Simulation summary

orthorhombic LiYbBi [Pnma] by r²SCAN + spin-orbit coupling (remark: The undoped crystal's own electrons and holes change the coefficient by 10 μV/K or more up to 10²¹ per cm³ at 300 K, up to 10²¹ at 600 K and up to 10²¹ at 900 K, and the second set's often at heavier doping and lower temperature too. Those values, of which some even have their sign reversed, hang on the overlap, and on giving electrons and holes the same relaxation time. r2SCAN can close a real gap; The holes are so heavy that they may hop rather than move in bands, which the calculation assumes) → ni(300 K) 6e+20 cm⁻³, ni(600 K) 1.3e+21 cm⁻³, ni(900 K) 2.1e+21 cm⁻³
tetragonal BaSm2PtO5 [P4/mbm], K_Ba center by r²SCAN with HSE06 band edges (remark: further charges may be stable) → zero-phonon line (ZPL) for electron capture at q = 0 3.27 eV, lattice relaxation energy for electron capture by the 0 charge state 0.72 eV, average phonon energy ⟨ħω⟩ for electron trapping at a defect of charge 0 72 meV, lower-bound Huang-Rhys factor for capture of an electron by the defect with charge 0 10.1, classical energy barrier to non-radiative electron capture by the defect in charge state 0 2.25 eV, Eem (radiative e⁻ capture, initial charge 0) 2.55 eV
tetragonal Rb3AsCl7 [P4/mbm] by r²SCAN+rVV10 → E_form -1.61 eV/atom
triclinic Zn2Ga4Al5 [P-1] by r2SCAN meta-GGA → incompressibility 70 GPa
cubic Cd4Te3Se [P-43m] by r²SCAN+rVV10 and r²SCAN (remark: signs depend on the cell's orientation) → piezoelectric constant d14 -5.6 pC/N
cubic MgCoCuSn [F-43m] by r2SCAN meta-GGA → mean atomic volume 15.3 Å³/atom
orthorhombic ScRuSn2 [Cmcm] by r2SCAN meta-GGA → mean atomic volume 20.2 Å³/atom
alpha-divanadium pentoxide, CB electrons by HSE06 + spin-orbit coupling → 300 K Seebeck coefficient when doped to 1e+18 carriers per cubic centimeter -645 μV K⁻¹, 300 K Seebeck coefficient when doped to 1e+19 carriers per cubic centimeter -447 μV K⁻¹, 300 K Seebeck coefficient when doped to 1e+20 carriers per cubic centimeter -254 μV K⁻¹, 300 K Seebeck coefficient when doped to 1e+21 carriers per cubic centimeter -94 μV K⁻¹
orthorhombic Zr5Ru6Al [Immm] by r2SCAN meta-GGA → orbital-resolved DOS at EF for Zr 4d (eV⁻¹ per Zr atom) 0.17, orbital-resolved DOS at EF for Ru 4d (eV⁻¹ per Ru atom) 0.15, orbital-resolved DOS at EF for Al 3p (eV⁻¹ per Al atom) 0.17
monoclinic Ti2PdPtSn2 [Pm] by r2SCAN meta-GGA → titanium 3d occupation number per atom 2.8, centroid of the occupied Ti 3d PDOS (E_VBM = 0) -1.63 eV, palladium 4d occupation number per atom 9.2, centroid of the occupied Pd 4d PDOS (E_VBM = 0) -3.94 eV, platinum 5d occupation number per atom 8.9, centroid of the occupied Pt 5d PDOS (E_VBM = 0) -4.07 eV
rhombohedral SrScO2 [R-3m] by r2SCAN meta-GGA → mean atomic volume 13.4 Å³/atom
hexagonal dilithium peroxide [P6_3/mmc], (10-10) plane strained biaxially by -1.5% by HSE06 hybrid DFT (remark: doubtful) → mh* (harmonic average over directions) 2.245 m_e
BaGa2Sb2 [Pnma], (100) surface, ending in Sb over Ga, from the bulk band edges by HSE06 hybrid DFT → surface electron affinity 4.23 eV
TmMg(110) grown on Zn2SnO4(001) [spinel (100)] by r²SCAN+rVV10 (remark: this method failed a lab check: work of separation) → work of separation W_sep 3.51 J/m²
monoclinic Mg2Rh4Ga3 [C2/m] by r2SCAN meta-GGA → rhodium 4d occupation number per atom 8.6, EF-referenced center of mass of the occupied Rh 4d partial DOS -2.31 eV, gallium 4s occupation number per atom 1.2, EF-referenced center of mass of the occupied Ga 4s partial DOS -7.08 eV, gallium 4p occupation number per atom 2.3, EF-referenced center of mass of the occupied Ga 4p partial DOS -3.50 eV
(110)-oriented tetragonal BaLa4Cu4FeO13 surface [P4/m], outermost layer half a plane of BaFeO, subsurface O by r2SCAN meta-GGA → azimuthally averaged tensile surface stress 0.8 N/m
amorphous Zn54Ge30W16 oxide by r²SCAN+rVV10 (remark: a learned potential made the glass) → density ρ 5.44 g/cm³
orthorhombic YB3O6 (yttrium metaborate) [Ibam], (100) facet, outermost layer 2 O, subsurface B, from the bulk band edges by HSE06 hybrid DFT → surface electron affinity 0.94 eV
monoclinic Ba4AgGaS6 [P2_1/c] by r²SCAN+rVV10 → gallium 4p occupation number per atom 1.8, sulfur 3p occupation number per atom 5.2, centroid of the occupied S 3p PDOS (E_VBM = 0) -1.78 eV
FeGe2 [I4/mcm] by MACE-MPA-0 (a learned potential that was trained on PBE), at its own relaxed structure and not DFT's → E_form -0.03 eV/atom
tetragonal Ca8As5Se [I-4] by r²SCAN+rVV10 → elastic constant C16 -2.3 GPa
monoclinic GaAl3N4 [C2/m], (001) plane strained biaxially by -3% by MS2 → calculated minimum direct band gap 4.451 eV [measured: Al0.75Ga0.25N (alloy, wurtzite, P63mc): band gap 5.25 eV (film, 300 K, deep-UV photoluminescence)]
NH4BAsO4F [Cc] by r²SCAN+rVV10 → elastic constant C11 71.8 GPa, elastic constant C12 41.1 GPa, elastic constant C13 21.7 GPa, elastic constant C22 107 GPa, elastic constant C23 19.7 GPa, elastic constant C33 53.5 GPa
amorphous Zn78Ga15In7 oxide by r²SCAN+rVV10 (remark: a learned potential made the glass) → density ρ 5.552 g/cm³, modulus of elasticity 90.514 GPa, average cation coordination 4.228, bond length averaged over all bonds 1.979 Å, energy of formation ΔEf -1.634 eV/atom
rhombohedral Ca2BiZrO6 [R3] by r2SCAN meta-GGA → ferroelectric switching barrier (upper bound) 304 meV atom⁻¹, upper bound on the theoretical polarization switching field 50.2 MV/cm, energy difference ΔE (non-polar reference minus polar structure) 304 meV atom⁻¹
tetragonal CuAl [I4_1/amd] by r2SCAN meta-GGA → density of electronic states at εF 0.33 per eV per atom
tetragonal Rh2CuGe [P4/mmm] by r2SCAN meta-GGA → first-neighbor distance r(Rh–Cu) 2.57 Å, first-neighbor distance r(Rh–Ge) 2.57 Å
hexagonal Sc3PtCu2In3 [P-62m] by r2SCAN meta-GGA → magnitude of CQ(Cu) 20.8 MHz, max. NQR freq. (Cu) 10.4 MHz, principal component of the electric field gradient at the indium site 6.56 ×10²¹ V/m², electric field gradient asymmetry η at the indium nucleus 0.78, magnitude of CQ(In) 122 MHz, max. NQR freq. (In) 19.4 MHz
orthorhombic Mg3TiO5 [Pbam] by r2SCAN meta-GGA → density ρ 3.77 g/cm³, decomposition energy ΔEd (compound minus competing phases) 81 meV atom⁻¹, atomization energy per atom 5.71 eV/atom
cubic Zn4Se3S [P-43m] by r2SCAN meta-GGA → Fröhlich effective mass for holes 0.67 m_e, electron effective mass in the Fröhlich model 0.14 m_e
monoclinic HfVSe4 [C2/m] by r²SCAN+rVV10 → modulus of rigidity 21.4 GPa, modulus of elasticity 53.5 GPa, negative ratio of transverse to axial strain 0.25, density ρ 6.59 g/cm³, bulk modulus of elasticity 30.1 GPa, universal elastic anisotropy index 2.4
tetragonal Li3PtGe3 [P-4m2] by PBEsol with the coupling to phonons → Sommerfeld coefficient 4.08 mJ/(mol K²)